Calculated properties

According to AMSET without the carriers' screening of phonons (r2SCAN's bands fitted to HSE06's, with spin-orbit coupling), chalcopyrite ZnSiAs2 [I-42d] has an n-type carrier mobility at 900 K computed with AMSET of 113 cm²/(V s), a peak n-type thermoelectric power factor S²σ at 900 K from AMSET of 72.5 μW/(cm K²), a Seebeck coefficient calculated with AMSET at 900 K and an electron concentration of 10¹⁹ cm⁻³ of -429 μV K⁻¹, a maximum figure of merit zT under electron doping at 900 K using an assumed lattice thermal conductivity of 2.25, an electron mobility μ$_e$ at 900 K along the second-highest-mobility axis (AMSET) of 118 cm²/(V s) and a polar optical phonon scattering rate of electrons in the pure crystal at 900 K of 35.9 per ps.
At the r2SCAN level, Ba$_2$SiSb$_6$ [No. 12] shows a calculated density of 5.37 g/cc, a formation energy ΔE$_{cp}$ relative to the most competing phases of 94 meV atom⁻¹, a cohesive energy of the solid of 3.19 eV atom⁻¹ and a density of states at the Fermi level of 0.09 per eV per atom.
According to a learned potential, amorphous silicon lanthanum oxide (La/(Si+La) = 0.37) has a mass density (ρ) of 3.883 g/cc, a total atomic number density of 67.118 atoms/nm³ and a mean cationic coordination number of 5.149.
According to time-dependent r2SCAN, V5S8 [C2/m] has a TDDFT principal electron energy-loss peak position of 22.6 eV.
At the r2SCAN with spin–orbit coupling level, Sr$_3$Ga$_2$O$_6$ [No. 139] shows a Seebeck coefficient at zero doping and 900 K with 1/τ(E) ∝ DOS(E) of -961 μV K⁻¹.
According to r2SCAN+rVV10, a trigonal PtSe$_2$(0001)/rhombohedral KNO$_3$(11$\bar{2}$0) stack (remark: this method failed a lab check: work of separation) has an ideal work of separation (W$_{sep}$) of 0.219 J/m2.
According to r2SCAN, the (001) surface of Ta3Ni7Te2 [P-4m2] (no spin) has a surface formation energy of 0.06 J/m2.
According to r2SCAN, Ca$_2$Bi$_2$O$_2$Se$_3$ [No. 12] has an electron polaron coupling constant α of 1.43, an e⁻ polaron binding energy of 38 meV, an electron polaron effective mass of 0.51 m_0, a hole Fröhlich coupling constant of 1.36, a binding energy of the hole polaron of 36 meV and a m$_{pol}$ (holes) of 0.47 m_0.
According to r2SCAN, MgBe$_2$Se$_3$ [No. 9] (remark: signs depend on the cell's orientation) has a piezoelectric coefficient e11 of -0.02 C/m², a piezoelectric coefficient e12 of -0.05 C/m², a piezoelectric coefficient e13 of 0.03 C/m², a piezoelectric coefficient e15 of -0.03 C/m², a piezoelectric coefficient e24 of -0.05 C/m² and a piezoelectric coefficient e26 of -0.01 C/m².
At the r2SCAN level, WMo [Fd-3m] (at 600 K) (remark: metallic, and in good metals electrons carry most of the heat; by r2SCAN, their part is 120 W/(m K) at 300 K; the lattice part leaves out scattering by electrons, so may be too high) shows a lattice heat conductivity of 20 W/m-K, a phonon thermal conductivity of the isotopically pure crystal of 23 W/m-K, a phonon thermal conductivity κ$_{ph}$ in grains of size 100 nm of 13 W/m-K, a lattice thermal diffusivity of 7.9 mm²/s, a constant-volume volumetric heat capacity ρc_v of 2.58 MJ/(m³ K) and a mode-heat-capacity-weighted average anharmonic linewidth as a percentage of frequency of 0.26.
At the r2SCAN+rVV10 with HSE06 band edges level, the point defect Sb$_\text{Sn}$ in PbSnTe$_2$ [No. 160] (optimal growth conditions for forming the defect) (remark: further charges may be stable) shows an energy of formation for net charge +1 with the electron chemical potential at the VBM of 0.17 eV and an energy of formation for net charge -1 with the electron chemical potential at the VBM of 0.80 eV.
At the PBEsol level, Co2RhNi2Al5 [Amm2] shows a volume of 11.9 Å^3/atom.
According to r2SCAN+rVV10, a cubic RbCaF$_3$(110)/tetragonal ZrO$_2$(100) stack has an ideal work of separation (W$_{sep}$) of 1.58 J/m2, a closest atomic contact across the interface of 2.09 Å and an interface dipole potential of -0.268 eV.
At the r2SCAN level, HfTiCoSi$_2$ [No. 119] (remark: doubtful; without LO-TO splitting) shows a highest phonon wavenumber at q = 0 (without LO–TO splitting) of 553 cm-1.
According to HSE06, CdIn$_4$P$_4$Se [No. 160] has a calculated band-gap energy of 1.22 eV.
At the HSE06 level, Mn$_3$Te$_4$ [No. 12] shows a calculated band-gap energy of 0.00 eV.
At the r2SCAN level, Ce$_2$OsSi$_3$ [No. 69] (remark: the magnetic order is undecided) shows a maximum atomic magnetic moment μ$_{max}$ of 0.72 Bohr magnetons, a μ_0M_s of 0.00 T, an absolute spin polarisation at the Fermi level of 0.00 % and a min(E$_{non}$-FM) − E$_{FM}$ of -3 meV per magnetic atom.
At the r2SCAN+U level, CoGaTeO$_6$ [No. 102] shows an incompressibility of 228 GPa.
According to r2SCAN, Ni$_3$PtAl$_4$ [No. 146] has an elastic tensor component C$_{15}$ of -0.6 GPa.
At the r2SCAN level, Rh2AuSn4 [R-3m] shows a shear modulus of 38.4 GPa, a Young's modulus (Y) of 103 GPa, a Poisson's coefficient ν of 0.35, a calculated density of 9.93 g/cc, a bulk modulus B of 113 GPa and a universal elastic anisotropy index of 0.53.
According to r2SCAN, HfMoAs [No. 189] has a critical temperature for superconductivity with Coulomb parameter μ* = 0.10 of 0.35 K and a critical temperature for superconductivity with Coulomb parameter μ* = 0.16 of 0.00 K.
According to HSE06+D3, Ba$_2$CaC$_6$O$_6$N$_6$ [No. 148] has a volume of 12.1 Å^3/atom. In experiments on it, the volume is 12.32 Å³/atom (153 K, diffraction).
At the PET-OMat-S (machine-learned potential) level, BaSr$_3$Au$_4$Sb$_4$ [No. 12] shows a modulus of rigidity (Hill average) of 24.94 GPa, a Hill Young's modulus E$_H$ of 63.28 GPa, an isotropic Poisson ratio (VRH) of 0.269, a polycrystalline P-wave velocity of 3.180 km/s, an isotropic aggregate V$_S$ of 1.789 km/s and a θ$_D$ from the mean sound velocity of 191.2 K.
According to LDA, Li$_2$InBS$_4$ [No. 40] (remark: doubtful: it includes the strain energy of another functional's geometry) has an enthalpy of formation of -0.92 eV atom⁻¹.
At the HSE06 level, Sr$_2$Ag$_2$O$_3$ [No. 43] shows a volume of 17.6 Å^3/atom.
According to MS-PBEl, cubic Laves phase TiCo$_2$ (biaxially strained by +3% in the (110) plane) has an electronic DOS in a window of about ±0.2 eV centered on the Fermi energy of 1.425 states/eV per atom, a strain energy of 25.52 meV atom⁻¹ and an average in-plane stress (tensile positive) of 10.88 GPa.
According to PET-OMat-S (machine-learned potential), Zr$_4$MnCu [No. 123] has a modulus of rigidity (Hill average) of 26.49 GPa, a Hill Young's modulus E$_H$ of 73.35 GPa, an elastic stiffness coefficient c$_{11}$ of 175.4 GPa, an elastic stiffness coefficient c$_{12}$ of 69.01 GPa, an elastic stiffness coefficient c$_{13}$ of 80.06 GPa and an elastic stiffness coefficient c$_{33}$ of 143.6 GPa.
At the HSE06 level, the point defect N$_\text{i}$ in a-AlNO (atomic ratio Al:N:O = 42.9:14.3:42.9) (remark: this method failed its lab check in oxides; a learned potential made the glass) shows a site-to-site spread (1σ) of the (+1/0) transition level above the valence band maximum of 0.55 eV, a site-to-site spread (1σ) of the (0/-1) transition level above the valence band maximum of 0.28 eV, a site-to-site spread (1σ) of the (-1/-2) transition level above the valence band maximum of 0.77 eV, a site-to-site spread (1σ) of the (-2/-3) transition level above the valence band maximum of 0.33 eV, a site-to-site spread (1σ) of the (+1/-1) transition level above the valence band maximum of 0.31 eV and a site-to-site spread (1σ) of the (0/-2) transition level above the valence band maximum of 0.39 eV.
At the r2SCAN level, Ti$_4$Fe$_8$GeSi$_3$ [No. 166] shows a m*$_{DOS}$ (electrons) of 9.1 m_0, a N$_c$ at room temperature of 6.9e+20 per cm³, an energy separation to the next conduction band of 0.00 eV, an effective mass of a hole (m*$_h$) of 0.61 m_0, a valence band DOS mass of 1.1 m_0 and an effective density of states for holes at room temperature of 2.8e+19 per cm³.
At the HSE06 level, a (110) thin film of Y$_2$ZnIn (≈10 Å thick, In → Al substitution at the outermost In sites) shows a vacuum work function of 3.68 eV.
According to r2SCAN, Ca$_2$MnAs$_2$ [No. 36] has a specific isochoric heat capacity c$_v$ at T = 298 K of 0.415 J/(g K).
At the r2SCAN level, monoclinic Sr2IrNbO6 [C2/m] shows an enthalpy of formation of -2.62 eV atom⁻¹.